Computed values

| Formula | Space group | Case | experimental value | Theory | Remark | Result |
|---|---|---|---|---|---|---|
| CsKAu2Cl8 | C2 | +4.5% shear strain between [010] and [001] | - | r²SCAN | doubtful | me* 4.93 mₑ |
| NbSi3C4 | R3m | - | - | PBEsol | - | wavenumber of the lowest-lying optical phonon at the Brillouin zone centre (negative if imaginary) 40.71 cm^-1 |
| Sr2PtGa10 | I4/mmm | - | - | r²SCAN | - | density 6.82 g/cm3 |
| orthorhombic caesium lead bromide | - | - | - | PET-OMat-S (machine-learned potential) | - | wavenumber of the lowest-lying optical phonon at the Brillouin zone centre (negative if imaginary) 16.26 cm^-1 |
| SrZn2AlGe | I4mm | - | - | r²SCAN | - | ΔHf -0.4 eV atom⁻¹ |
| amorphous GeO2 | - | Cu_{i} | - | HSE06 | this method missed its lab check; a learned potential made the glass | standard deviation of the vertical +2 → +1 trap level above the valence band edge, taken over sites 0.51 eV; standard deviation of the vertical 0 → -1 trap level above the valence band edge, taken over sites 0.29 eV; standard deviation of the vertical -1 → 0 trap level above the valence band edge, taken over sites 0.34 eV |
| MnSc2VO6 | P1 | - | - | r2SCAN+U | - | u_rms(Mn) along a at 298 K 0.072 Å; root-mean-square displacement of manganese atoms along b at 298 K 0.073 Å; rms thermal displacement of Mn atoms parallel to c at 298 K 0.082 Å; u_rms(Sc) along a at 298 K 0.066 Å; root-mean-square displacement of scandium atoms along b at 298 K 0.067 Å; rms thermal displacement of Sc atoms parallel to c at 298 K 0.069 Å |
| TiNbCo16 | C2/m | - | - | MACE-MPA-0 (machine-learned potential) | - | atomic volume 11 Å^3/atom |
| Ca2Pd9Ga3 | C2/c | - | - | r²SCAN | - | partial DOS of Ca 3d states at EF per eV and Ca atom 0.21; partial DOS of Pd 4d states at EF per eV and Pd atom 0.25; partial DOS of Ga 4s states at EF per eV and Ga atom 0.075; partial DOS of Ga 4p states at EF per eV and Ga atom 0.46 |
| Ca5Zn4Sn | P4/mmm | - | - | r²SCAN | - | volume-specific absorption cross-section σ_abs/V of a small sphere in H₂O (400–700 nm) 31 μm²/μm³; volume-specific absorption cross-section σ_abs/V of a small sphere in H₂O (700–1350 nm) 6.5 μm²/μm³ |
| Zr6AsS2 | Pnnm | - | - | r²SCAN | - | density of states at the Fermi level 0.65 per eV per atom |
| Mg2CdHg4S7 | R3m | - | - | PET-OMat-S+D3(BJ) (machine-learned potential) | - | VRH shear modulus G 15.53 GPa; Hill-averaged Young's modulus 42.65 GPa; C11 82.91 GPa; C12 45.18 GPa; C13 40.53 GPa; C33 85.70 GPa |
| silicon(IV) bromide | I-43m | - | SiBr4 (P21/c): volume = 33.91 Å³/atom (147 K, diffraction) | r2SCAN+D3(BJ) | doubtful: two programs disagree under rev-vdW-DF2 | atomic volume 39 Å^3/atom |
| MnTi5S10 | P-3m1 | - | - | r2SCAN+SOC | - | magnetocrystalline anisotropy constant -0.18 MJ/m³; spin magnetisation 0.12 T |
| La8Hg2Ag | C2/m | - | - | PET-MAD-S 1.6 (machine-learned potential) | doubtful: it relaxed to a cell whose proportions differ from the given one's by over 8% | ΔHf -0.2 eV atom⁻¹ |
| Pb6SSeTe4 | P3m1 | - | - | rVV10 | - | density 7.725 g/cm3; mean nearest-neighbour (NN) spacing 3.192 Å; cell parameter a 4.554 Å; lattice constant c 22.32 Å; d_avg (Pb site to first-shell neighbours) 3.193 Å |
| layered perovskite LiLaTiO4 | - | - | - | r²SCAN | - | optical dielectric constant 4.57; phonon contribution to the static permittivity 20.1; refractive index 2.14; birefringence magnitude 0.078; reflectance in the transparent region below the gap 0.132; electronic dipole polarizability 11.1 Å³ per formula unit |
| HgS0.738Te0.262 | P3221 | randomly mixed alloy | - | HSE06 | - | bandgap calculated with spin–orbit coupling (SOC) 1.69 eV; calculated direct band gap 1.82 eV; calculated bandgap bowing coefficient b 1.11 eV |
| MgMo2O2(PO4)2 | P1 | - | - | r2SCAN+U and HSE06 | signs depend on the cell's orientation | piezoelectric tensor component e31 -0.21 C/m²; piezoelectric tensor component e32 -0.15 C/m²; piezoelectric tensor component e33 0.28 C/m²; piezoelectric tensor component e34 -0.29 C/m²; piezoelectric tensor component e35 0.00 C/m²; piezoelectric tensor component e36 -0.11 C/m² |
| MnAgGa2 | P4/mmm | - | - | r²SCAN | - | elastic stiffness constant C11 165 GPa; elastic stiffness constant C12 44.3 GPa; elastic stiffness constant C13 62.2 GPa; elastic stiffness constant C33 125 GPa; elastic stiffness constant C44 22.1 GPa; elastic stiffness constant C66 50.7 GPa |
| LaFeCoC2 | I-4m2 | - | - | r²SCAN | - | λe-ph 0.28; percentage of the electron-phonon coupling constant λ from the three lowest branches 38 %; superconducting Tc 0.00 K; anisotropic superconducting transition temperature 0.00 K; electronic specific heat coefficient γ including electron-phonon enhancement 5.8 mJ/(K² mol of formula units); spin-summed Fermi-level DOS 0.38 per eV per atom |
| K3AuGe4 | Pmmn | - | - | r2SCAN+SOC | The undoped crystal's own electrons and holes change the coefficient by 10 μV/K or more up to 10¹⁸ per cm³ at 900 K, and the second set's often at heavier doping and lower temperature too. Those values hang on the gap, and on giving electrons and holes the same relaxation time. r2SCAN usually makes a gap too narrow. HSE06 gives these bands a gap of 1.13 eV | undoped Seebeck coefficient at 600 K 89 uV/K; undoped Seebeck coefficient at 900 K 97 uV/K |
| Sc3ZnAl3Si2 | P-62m | - | - | r²SCAN | - | reflectivity at 450 nm 52 %; reflectivity at 550 nm 59 %; reflectivity at 633 nm 52 %; reflectivity at 650 nm 53 % |
| Sr3InP3 | Pnma | calculated at 300 K | - | r2SCAN+rVV10 | - | median group velocity of heat-carrying phonons along the direction of lowest thermal conductivity 1.5 km s⁻¹; median τ of heat-carrying phonons along the direction of lowest κ 19 ps |
| MnPtS4 | C2/m | calculated at 300 K | - | r2SCAN+rVV10 | - | lattice thermal conductivity along the a axis 11 W/m-K; lattice contribution to the b-axis thermal conductivity 74 W/m-K; lattice thermal conductivity along the c axis 39 W/m-K |
| MgTlF3 | Pm-3m | at 4 GPa | - | r²SCAN | - | calculated lowest direct band-gap energy E_dir 4.659 eV |
| MgCN2 | R-3m | at 16 GPa | - | GLLB-SC | doubtful: the differences between the cells may be largely numerical noise or rounding | me* 1.07 mₑ |
| MgPt3Si2 | C2/m | - | - | r²SCAN | - | plasma energy 3.53 eV; root-mean-square Fermi velocity 5.17 ×10⁵ m/s; ρ·λ 22.4 ×10⁻¹⁶ Ω m²; lowest plasma frequency ωp 1.98 eV; ωp,max 4.32 eV; ρλ along the most favorable axis 15.1 ×10⁻¹⁶ Ω m² |
| Rb2Ca2Si3O9 | Pc | - | - | r²SCAN | - | NN Si–O separation 1.60 Å; NN Ca–O separation 2.20 Å; NN Rb–O separation 2.79 Å |
| Ag5CuSe4 | Immm | - | - | r²SCAN | - | real relative permittivity (n² − k²) at 633 nm 5.9; ε2 at 633 nm 3.5 |
| dipotassium tetrachlorozincate | Pnma | - | - | r2SCAN and r2SCAN+rVV10 | has imaginary modes | optical dielectric constant 2.53; refractive index 1.59; birefringence magnitude 0.027; reflectance in the transparent region below the gap 0.052; electronic dipole polarizability 15.5 Å³ per formula unit; wavenumber of the highest-lying longitudinal polar phonon 342 cm^-1 |
| Sr2CoPN | P21/m | - | - | r²SCAN | - | VB1–VB2 splitting in the spin channel of the VBM 0.00 eV |